{"compound": "Mn2Na3Se4", "space_group": "C2/c, #15", "method": "r2SCAN+rVV10", "V/N [Å³ per atom]": 23}
{"compound": "V5Co", "space_group": "Cmmm", "method": "PET-OMat-S (machine-learned potential)", "V/N [Å³ per atom]": 13}
{"compound": "BiPtAlO6", "space_group": "P-31c", "method": "r2SCAN", "V/N [Å³ per atom]": 11}
{"compound": "tetradymite-type Sb2Te2Se", "method": "r2SCAN+rVV10", "V/N [Å³ per atom]": 31, "measured": "volume 30.32 Å³/atom (302 K, diffraction)"}
{"compound": "SnPbO3", "space_group": "P4mm, #99", "method": "PET-OMAD-S (machine-learned potential)", "V/N [Å³ per atom]": 14, "measured": "SnPbO3 (Fd-3m): volume 15.39 Å³/atom (diffraction)"}
{"compound": "ordered K1.5Na1.5Be2ZnP3", "space_group": "C2/m, #12", "method": "r2SCAN", "V/N [Å³ per atom]": 20}
{"compound": "InSc2S", "space_group": "R-3m, #166", "method": "r2SCAN", "V/N [Å³ per atom]": 21}
{"compound": "Ni9O10", "space_group": "P-1, #2", "method": "r2SCAN+U", "V/N [Å³ per atom]": 9}
{"compound": "GaInB3As5", "space_group": "Cm, #8", "method": "PBEsol", "V/N [Å³ per atom]": 18}
{"compound": "CrC6O6", "space_group": "Pnma, #62", "method": "HSE06", "V/N [Å³ per atom]": 19, "measured": "volume 15.90 Å³/atom (diffraction)"}
{"compound": "Nb2CSe2", "space_group": "C2/m, #12", "method": "r2SCAN+D3(BJ)-ATM", "V/N [Å³ per atom]": 18}
{"compound": "LiAuGa2Te4", "space_group": "I-4", "method": "r2SCAN+rVV10", "V/N [Å³ per atom]": 29}